Calculated properties

| formula | symmetry | functional | K0 [GPa] | experiment |
|---|---|---|---|---|
| Mn4V2Si5 | Ibam, no. 72 | DFT (r2SCAN) | 157 | - |
| C-type cerium sesquioxide | - | r²SCAN+U | 122 | Ce2O3 (P-3m1): bulk modulus = 111 GPa (powder, high-pressure X-ray diffraction) |
| Ga2AgPd2 | P4/mbm, no. 127 | DFT (r2SCAN) | 141 | - |
| Al3Co2Si | Pn-3m, no. 224 | DFT-PBEsol | 140 | - |